Simulation summary

Task: estimate the PET-OMAD-S (machine-learned potential) result for Ca2MgS3 [P-3m1, #164].
Answer: frequency of the lowest Γ-point optical mode (negative values denote imaginary frequencies) 126.6 1/cm, average linear thermal expansion coefficient at 300 K 14.77 ×10⁻⁶ K⁻¹, linear thermal expansivity normal to the c-axis at 300 K 17.01 ×10⁻⁶ K⁻¹, linear expansion coefficient α∥c at 300 K 10.29 ×10⁻⁶ K⁻¹, macroscopic Grüneisen parameter at 300 K 1.529 and heat capacity Cp at 300 K 140.34 J/(mol K)

Task: estimate the PET-OMAD-S (machine-learned potential) result for V2MoRu [P4/mmm].
Answer: frequency of the lowest Γ-point optical mode (negative values denote imaginary frequencies) 137.2 1/cm, average linear thermal expansion coefficient at 300 K 6.694 ×10⁻⁶ K⁻¹, linear thermal expansivity normal to the c-axis at 300 K 5.891 ×10⁻⁶ K⁻¹, linear expansion coefficient α∥c at 300 K 8.301 ×10⁻⁶ K⁻¹, macroscopic Grüneisen parameter at 300 K 1.705 and heat capacity Cp at 300 K 92.16 J/(mol K)

Q: What does DFT (r2SCAN) give for AuAg [R-3m, #166]?
A: The frequency of the lowest Γ-point optical mode (negative values denote imaginary frequencies) is 70.34 1/cm, the average linear thermal expansion coefficient at 300 K is 18.26 ×10⁻⁶ K⁻¹, the linear thermal expansivity normal to the c-axis at 300 K is 20.29 ×10⁻⁶ K⁻¹, the linear expansion coefficient α∥c at 300 K is 14.20 ×10⁻⁶ K⁻¹, the macroscopic Grüneisen parameter at 300 K is 2.996 and the heat capacity Cp at 300 K is 51.66 J/(mol K).
Experiment gives Au0.5Ag0.5 (alloy, Fm-3m) a linear thermal expansion coefficient of 16.4 10⁻⁶/K (273 to 373 K, weighing in water at several temperatures).

Q: What does DFT (r2SCAN) give for Mg3NBi [Pm-3m, #221]?
A: The frequency of the lowest Γ-point optical mode (negative values denote imaginary frequencies) is 141.8 1/cm, the average linear thermal expansion coefficient at 300 K is 14.05 ×10⁻⁶ K⁻¹, the macroscopic Grüneisen parameter at 300 K is 1.608, the heat capacity Cp at 300 K is 111.60 J/(mol K) and the entropy at 298.15 K is 132.55 J/(mol K).

Task: estimate the DFT (r2SCAN) result for NiAs-type baria (BaO).
Answer: frequency of the lowest Γ-point optical mode (negative values denote imaginary frequencies) 79.47 1/cm, average linear thermal expansion coefficient at 300 K 15.05 ×10⁻⁶ K⁻¹, linear thermal expansivity normal to the c-axis at 300 K 15.63 ×10⁻⁶ K⁻¹, linear expansion coefficient α∥c at 300 K 13.90 ×10⁻⁶ K⁻¹, macroscopic Grüneisen parameter at 300 K 1.800 and heat capacity Cp at 300 K 47.50 J/(mol K)
Experiment gives BaO (Fm-3m) a linear thermal expansion coefficient of 17.8 10⁻⁶/K (mean) and a heat capacity of 47.78 J/(mol K). Experiment gives BaO (NaCl type, Fm-3m) a linear thermal expansion coefficient of 12.8 10⁻⁶/K (mean coefficient on heating, labelled alpha-1000). Experiment gives BaO (cubic, Fm-3m) a linear thermal expansion coefficient of 17.8 10⁻⁶/K. Experiment gives BaO (rock salt, Fm-3m) a Grüneisen parameter of 1.598 (296 K).

Task: estimate the DFT (r2SCAN) result for CdAlAsTe [R3m, #160].
Answer: frequency of the lowest Γ-point optical mode (negative values denote imaginary frequencies) 44.74 1/cm, average linear thermal expansion coefficient at 300 K 5.829 ×10⁻⁶ K⁻¹, linear thermal expansivity normal to the c-axis at 300 K 6.015 ×10⁻⁶ K⁻¹, linear expansion coefficient α∥c at 300 K 5.457 ×10⁻⁶ K⁻¹, macroscopic Grüneisen parameter at 300 K 0.690 and heat capacity Cp at 300 K 94.00 J/(mol K)

Task: estimate the DFT-PBEsol result for CuAl3P2Se2 [P-4m2].
Answer: frequency of the lowest Γ-point optical mode (negative values denote imaginary frequencies) 57.55 1/cm, average linear thermal expansion coefficient at 300 K 4.713 ×10⁻⁶ K⁻¹, macroscopic Grüneisen parameter at 300 K 0.646, heat capacity Cp at 300 K 175.04 J/(mol K) and entropy at 298.15 K 218.72 J/(mol K)

Task: estimate the DFT-PBEsol result for Nb2CrMn [Fm-3m, #225].
Answer: frequency of the lowest Γ-point optical mode (negative values denote imaginary frequencies) 238.4 1/cm, average linear thermal expansion coefficient at 300 K 6.029 ×10⁻⁶ K⁻¹, macroscopic Grüneisen parameter at 300 K 1.524, heat capacity Cp at 300 K 94.00 J/(mol K) and entropy at 298.15 K 107.24 J/(mol K)

Task: estimate the PET-OMAD-S (machine-learned potential) result for CaAg2In [Fm-3m, #225].
Answer: frequency of the lowest Γ-point optical mode (negative values denote imaginary frequencies) 72.54 1/cm, average linear thermal expansion coefficient at 300 K 26.48 ×10⁻⁶ K⁻¹, macroscopic Grüneisen parameter at 300 K 2.544, heat capacity Cp at 300 K 102.92 J/(mol K) and entropy at 298.15 K 184.76 J/(mol K)

Q: What does PET-OMAD-S (machine-learned potential) give for gallium monophosphide (GaP) [P4_2/mnm, #136]?
A: The frequency of the lowest Γ-point optical mode (negative values denote imaginary frequencies) is 30.93 1/cm, the average linear thermal expansion coefficient at 300 K is 7.377 ×10⁻⁶ K⁻¹, the macroscopic Grüneisen parameter at 300 K is 0.933, the heat capacity Cp at 300 K is 44.34 J/(mol K) and the entropy at 298.15 K is 54.86 J/(mol K).
In the lab, GaP (F-43m) shows a Grüneisen parameter of 0.76 (high-temperature value, thermal expansion) and a heat capacity of 44.11 J/(mol K) (298.15 K). In the lab, GaP (cubic, F-43m) shows a standard entropy of 52.3 J/(mol K) (298 K). In the lab, GaP (zincblende, F-43m) shows a linear thermal expansion coefficient of 5.3 10⁻⁶/K (single crystal, 300 K, n-type, 1-8e16 cm-3).

Task: estimate the DFT-PBEsol result for LiZnP [F-43m].
Answer: frequency of the lowest Γ-point optical mode (negative values denote imaginary frequencies) 236.1 1/cm, average linear thermal expansion coefficient at 300 K 15.00 ×10⁻⁶ K⁻¹, macroscopic Grüneisen parameter at 300 K 1.345, heat capacity Cp at 300 K 66.12 J/(mol K) and entropy at 298.15 K 73.47 J/(mol K)

Q: What does DFT (r2SCAN) give for cubic perovskite caesium magnesium chloride (CsMgCl3)?
A: The frequency of the lowest Γ-point optical mode (negative values denote imaginary frequencies) is 85.15 1/cm, the average linear thermal expansion coefficient at 300 K is 25.18 ×10⁻⁶ K⁻¹, the macroscopic Grüneisen parameter at 300 K is 1.823, the heat capacity Cp at 300 K is 123.80 J/(mol K) and the entropy at 298.15 K is 188.10 J/(mol K).